{"compound": "Na", "space_group": "Im-3m", "method": "LAK", "longitudinal sound velocity [km/s]": 3.32, "transverse sound velocity [km/s]": 1.86, "measured": "longitudinal speed of sound = 3.31 km/s (bcc), transverse speed of sound = 1.62 km/s (at 12 MHz)"}
{"compound": "alpha-Bi₂Te₃", "method": "vdW-DF-cx", "longitudinal sound velocity [km/s]": 2.75, "transverse sound velocity [km/s]": 1.61, "Debye temperature [K]": 157, "measured": "longitudinal speed of sound = 2.8 km/s (polycrystal, 300 K, resonant ultrasound), transverse speed of sound = 1.55 km/s (polycrystal, 300 K, resonant ultrasound), Debye temperature = 155 K (calorimetric, near 0 K, from T^3 law)"}